DFT results

With r2SCANh, we obtain for B2 CoAl (Pm-3m) an aggregate shear modulus of 138 GPa, a Young's modulus of a randomly oriented polycrystal of 312 GPa, a ν (polycrystalline) of 0.128, an elastic modulus C11 of 292 GPa, an elastic modulus C12 of 63.7 GPa and an elastic modulus C13 of 63.7 GPa. As measured, CoAl (Pm-3m) has a Young's modulus of 294 GPa (B2).

With optB88-vdW, we obtain for tetragonal InSe2Tl (I4/mcm, #140) an aggregate shear modulus of 13.7 GPa, a Young's modulus of a randomly oriented polycrystal of 35.3 GPa, a ν (polycrystalline) of 0.290, an elastic modulus C11 of 42.9 GPa, an elastic modulus C12 of 17.6 GPa and an elastic modulus C13 of 15.9 GPa. Experiment gives it a C11 of 42.11 GPa (single crystal, ultrasonic pulse-echo overlap), a C12 of 12.59 GPa (single crystal, ultrasonic pulse-echo overlap) and a C13 of 8.93 GPa (single crystal, ultrasonic pulse-echo overlap).

Calculations on CrO2Pd delafossite with HSE06 yield an aggregate shear modulus of 79.6 GPa, a Young's modulus of a randomly oriented polycrystal of 210 GPa, a ν (polycrystalline) of 0.319, an elastic modulus C11 of 269 GPa, an elastic modulus C12 of 103 GPa and an elastic modulus C13 of 133 GPa.

With r2SCAN0, we obtain for perovskite EuMnO3 an aggregate shear modulus of 83.7 GPa, a Young's modulus of a randomly oriented polycrystal of 216 GPa, a ν (polycrystalline) of 0.291, an elastic modulus C11 of 205 GPa, an elastic modulus C12 of 145 GPa and an elastic modulus C13 of 106 GPa.

Calculations on Be12Ti (I4/mmm, #139) with HSEsol yield an aggregate shear modulus of 151 GPa, a Young's modulus of a randomly oriented polycrystal of 329 GPa, a ν (polycrystalline) of 0.0870, an elastic modulus C11 of 383 GPa, an elastic modulus C12 of -4.1 GPa and an elastic modulus C13 of 25.2 GPa. Experimentally, it has a shear modulus of 127 GPa (ceramic, ultrasonic velocity), a Young's modulus of 282 GPa (D2b) and a Poisson's ratio of 0.099 (D2b).

Calculations on half-Heusler HfNiSn (F-43m) with PBE0 yield an aggregate shear modulus of 88.8 GPa, a Young's modulus of a randomly oriented polycrystal of 220 GPa, a ν (polycrystalline) of 0.238, an elastic modulus C11 of 267 GPa, an elastic modulus C12 of 76.1 GPa and an elastic modulus C13 of 76.1 GPa. Measurements on it find a shear modulus of 65.9 GPa (half-Heusler, isotropic polycrystal, printed as c44, RUS), a Young's modulus of 161.1 GPa (half-Heusler, polycrystal, RUS) and a Poisson's ratio of 0.223 (half-Heusler, polycrystal, hot-pressed).

With revPBE+D3, we obtain for Co3O4 (Fd-3m, #227) (remark: D3 may have made this false) an aggregate shear modulus of 80.4 GPa, a Young's modulus of a randomly oriented polycrystal of 214 GPa, a ν (polycrystalline) of 0.330, an elastic modulus C11 of 299 GPa, an elastic modulus C12 of 165 GPa and an elastic modulus C13 of 165 GPa. When Co3O4 (Fd-3m) is measured, the shear modulus is 83.7 GPa (polycrystal, 295 K, resonant ultrasound spectroscopy), the Young's modulus is 219 GPa (polycrystal, 295 K, resonant ultrasound spectroscopy) and the Poisson's ratio is 0.308 (polycrystal, 295 K, resonant ultrasound spectroscopy).

With PBE+D3, we obtain for CeCu2Si2 (I4/mmm, #139) an aggregate shear modulus of 82.7 GPa, a Young's modulus of a randomly oriented polycrystal of 204 GPa, a ν (polycrystalline) of 0.235, an elastic modulus C11 of 230 GPa, an elastic modulus C12 of 58.2 GPa and an elastic modulus C13 of 92.3 GPa.